First-principles data

cesium ytterbium chloride (Cs2YbCl4) (space group I4/mmm), (001) biaxial strain, ε = +0.75% by LDA -> strain energy per atom 0.663 meV per atom, average in-plane stress (tensile positive) 0.439 GPa
Zr8NO3 (space group C2/m), neutral Zr vacancy (site 2 of 3), 36-atom cell by HSE06 -> N(E) within ~0.4 eV of EF 0.356 states/eV per atom
orthorhombic CoAsS (010) deposited on tetragonal KrF2 (101) by r²SCAN+rVV10 with HSE06 band edges -> VBO (CoAsS − KrF2) 0.83 eV, CBO (CoAsS − KrF2) -2.03 eV
lutetium yttrium gallium nitride (Lu2Y2GaN5) (space group R-3m), constrained to the Lu2In2GaN5 lattice by r2SCAN -> lowest ω_opt(Γ) (< 0 if imaginary) 70.85 cm-1, orientationally averaged electronic relative permittivity εr,∞ 9.312, mean long-wavelength refractive index 3.051
C16H10F2O3 (space group P-1) by r²SCAN+rVV10 -> 2p orbital population per C atom (occupied states) 2.6, band center ε_2p − E_VBM of occupied C states -5.13 eV, 1s orbital population per H atom (occupied states) 0.7, band center ε_1s − E_VBM of occupied H states -5.60 eV, 2p orbital population per O atom (occupied states) 4.2, band center ε_2p − E_VBM of occupied O states -4.22 eV
VOCl (space group Pmmn) by HSE06 -> calculated smallest direct gap 3.12 eV [expt.: band gap 2.0 eV]
potassium uranium zirconium oxide (K2UZrO6) (space group Fm-3m) by HSE06 -> calculated smallest direct gap 3.87 eV, calculated electronic band gap Eg with SOC included 3.57 eV, calculated lowest direct energy gap with spin–orbit effects 3.64 eV
praseodymium zinc germanide (Pr2ZnGe4) (space group Pnma), wavelength: 633, thickness: 10 by PBEsol -> lowest plasma energy Ep over electric-field directions 2.39 eV, plasma frequency anisotropy ωp,mid/ωp,max along the principal axes 0.98, reflectance at 633 nm 60 %, localized surface plasmon resonance quality factor −ε1/ε2 at 633 nm 0.14, CIE L* 80, a* (+ red, − green) 0.00
manganese rhodium selenide (MnRh2Se4) (space group Fd-3m) by r2SCAN -> rate of change of the band gap with pressure -5.9 meV/GPa, calculated band-gap deformation potential dE_g/d ln V 0.51 eV, calculated derivative of the smallest direct gap with respect to ln V 0.37 eV, volume scaling exponent of the magnetic moment 0.26, B 87.2 GPa
TaW2MoCo2 (space group Fmm2) by SevenNet-l3i5 (machine-learned potential) (remark: without LO-TO splitting) -> highest Γ-point phonon frequency 313 cm-1
half-Heusler AlLiGe by HSE06 with spin–orbit coupling -> intrinsic carrier concentration at 300 K 1.1e+16 cm^-3, intrinsic carrier concentration at 600 K 1.1e+18 cm^-3, intrinsic carrier concentration at 900 K 6.8e+18 cm^-3
K3NaPd2F9 (space group P-3m1) by r2SCAN -> mh (∥ ab) 49 m_0
titanium vanadium oxide (TiV2O6) (space group P21/m) by r2SCAN -> E_form -2.8 eV per atom
Li2SrBr4 (space group C2/m) by HSE06 -> calculated electronic band gap 5.8 eV
Na2Li2Sr2CaSi2N6 (space group Cm) by an estimate of Ce³⁺'s light (PBEsol ΔSCF and a learned potential's force constants, scaled to measurement) -> est. Ce(III) 5d-to-4f transition energy in emission 2.30 eV
Cs2SeHI (space group P21/m) by HSE06 -> calculated electronic band gap 4.1 eV
strontium aluminum ruthenium oxide (Sr2AlRuO6) (space group Fm-3m) by r2SCAN -> main component Vzz of the EFG tensor at Sr 0.061 ×10²¹ V/m², electric field gradient asymmetry η at the strontium nucleus 0.00, magnitude of the Sr quadrupole coupling constant 0.452 MHz, highest pure quadrupole resonance frequency of strontium 0.075 MHz, main component Vzz of the EFG tensor at Al -0.114 ×10²¹ V/m², electric field gradient asymmetry η at the aluminum nucleus 0.00
BiSb3S6 (space group P21/m) by r²SCAN+rVV10 -> K0 34 GPa
InSb3S6 (space group P21/m) by r²SCAN+rVV10 -> E_form -0.3 eV per atom
CsRbKSb (space group P-3m1), 121Sb Mössbauer spectrum by r²SCAN+rVV10 -> Sb isomer shift relative to InSb 0.87 mm/s, electric quadrupole interaction parameter eQV_zz for antimony -0.86 mm/s, main component Vzz of the EFG tensor at Sb 1.95 ×10²¹ V/m², electric field gradient asymmetry η at the antimony nucleus 0.00
indium oxide (In3O4) (space group P1) by r2SCAN -> D_calc 6.96 g/cc, E_compound − E_competing phases 143 meV per atom, energy of cohesion 4.27 eV per atom, DOS at the Fermi level 0.05 per eV per atom
Ta2P3Se8 (space group Pbam) by r²SCAN+rVV10 -> mean Bader charge on tantalum atoms 1.78 e, mean Bader charge on phosphorus atoms 0.09 e, mean Bader charge on selenium atoms -0.48 e
barium europium protactinium oxide (Ba2EuPaO6) (space group P21/c) by r2SCAN -> spin splitting between the valence band edges 0.71 eV, E_CBM(opposite spin) − E_CBM 2.62 eV
V8MoGe (space group P2/m), (010) surface by r2SCAN -> surface formation energy 2.4 J/m^2
intermetallic Sc4Pd3Cu(100) (space group P4/mmm), top layer half a layer of Sc, then Pd3Cu by r2SCAN -> avg. surface energy γs 1.80 J/m^2, half the trace of the mean surface stress tensor (tensile positive) 0.8 N/m
intermetallic La2Pt4Al5 (space group Fmmm) by r2SCAN -> elastic modulus c44 62.6 GPa, elastic modulus c55 59.1 GPa, elastic modulus c66 51.5 GPa
CsCl-type HoRh (110)/cubic RbCl (100) by r²SCAN+rVV10 -> shortest interatomic distance across the interface 2.89 Å, interface dipole potential step ΔV 1.99 eV
intermetallic Sr6RhPd (space group C2/m) by r²SCAN+rVV10 -> ε″ (interband, 0.5 eV) 53, ε″ (interband, 0.75 eV) 43, ε″ (interband, 1 eV) 27, ε″ (interband, 1.25 eV) 19, ε″ (interband, 1.5 eV) 14, ε″ (interband, 2 eV) 8.6
silver mercury indium telluride (AgHg2InTe4) (space group I-42m) by HSE06 with spin–orbit coupling -> intrinsic carrier concentration at 300 K 1e+16 cm^-3, intrinsic carrier concentration at 600 K 3.7e+17 cm^-3, intrinsic carrier concentration at 900 K 1.7e+18 cm^-3
rubidium sodium iodide (RbNa2I3) (space group Immm) by r²SCAN+rVV10 -> main component Vzz of the EFG tensor at Rb 0.174 ×10²¹ V/m², electric field gradient asymmetry η at the rubidium nucleus 0.86, magnitude of the Rb quadrupole coupling constant 0.562 MHz, highest pure quadrupole resonance frequency of rubidium 0.314 MHz, main component Vzz of the EFG tensor at Na 0.49 ×10²¹ V/m², electric field gradient asymmetry η at the sodium nucleus 0.50
2H-WSe2 (space group P63/mmc), uniaxial strain ∥ [0001]: -3% by PET-OMAD-S+D3(BJ) (machine-learned potential) -> V/N 18 A^3/atom [expt.: unstrained WSe2 (P63/mmc): volume 20.15 Å³/atom (diffraction)]
intermetallic Ba2PdZn3 (space group Fmmm) by r2SCAN -> density of states at the Fermi level 0.55 per eV per atom